First-principles data

crystal; symmetry; system; functional; computed minimum direct band gap [eV]; lab value
KF; Fm-3m; -; HSE06@PBE; 8.447; band gap 11.0 eV (NaCl structure, approximate value)
ZrHfS4; P-4m2, tetragonal; -; PBE0@PBE; 2.568; -
ZrHfO4; I41/a; on the lattice of ZrGeO4; PBE0@PBE; 7.062; -
rock salt SrS; Fm-3m, cubic; -; PBE0; 4.613; smallest direct gap 4.83 eV (NaCl type, single crystal, 2 K, direct gap at X point)
cubic KTaO3; -; (001) in-plane biaxial strain of -1%; DFT (r2SCAN); 3.257; unstrained KTaO3 (Pm-3m): smallest direct gap 4.35 eV (single crystal, spectroscopic ellipsometry)
beta-CsCl; -; -; HSE06@PBE; 6.369; CsCl (Pm-3m): band gap 8.1 eV
zinc blende SiGe; -; (001) in-plane biaxial strain of +1%; PBE0; 3.180; -
Ruddlesden-Popper Ba2SnO4; I4/mmm, tetragonal; -; HSE06@PBE; 4.691; -
rock salt SrO; -; (001) in-plane biaxial strain of -1%; DFT-PBE; 3.424; SrO (Fm-3m): smallest direct gap 5.79 eV (at X, at an unstated temperature, by optical measurements, on a single crystal)
Li4AlTaO6; Amm2, orthorhombic; -; HSE06@PBE; 5.608; -
Nowotny–Juza LiZnN; -; under biaxial strain of +1.6% in the (110) plane, other dimensions fixed; HSE06@PBE; 1.704; unstrained LiZnN (F-43m): band gap 1.91 eV (at an unstated temperature)
zinc blende ZnO; -; uniaxial [110] strain of -1.2%; GW (G0W0@PBE); 1.794; unstrained ZnO (zinc blende, F-43m): band gap 3.27 eV